formula	space group	case	method	volume [Å³/atom]	experimental value
Al7PAs4Sb2	R3m	-	HSE	24.3	-
Mg0.25Ni1.75GeO4	Fd-3m, no. 227	random substitutional alloy	r2SCAN+U	10.0	-
antifluorite Rb2O	Fm-3m	-	r²SCAN	25.6	volume 25.52 Å³/atom (diffraction)
GaAl2BP4	Pm, no. 6	-	r2SCAN+SOC	18.0	-
PdNiGa	P4/nmm, no. 129	-	PET-OMat-S (machine-learned potential)	13.8	-
Na2RuBr6	Fm-3m, no. 225	-	OFR2	27.6	-
C8H12Br2N5ORe	P-1	-	r2SCAN+rVV10	12.1	-
Ta2Nb2SiC2	R3m, no. 160	R3m-type order, 21% pairs of dissimilar atoms	r²SCAN	14.0	-
Cu3As2	R32, no. 155	-	r2SCAN+rVV10	15.9	-
TeAt2	P1, no. 1	-	r2SCAN+rVV10	54.3	-
CaAgCuSi2	I-4m2, no. 119	at 1.5 GPa	GGA-PBEsol	16.9	-
NbP2	C2/m, no. 12	-	r²SCAN	16.1	-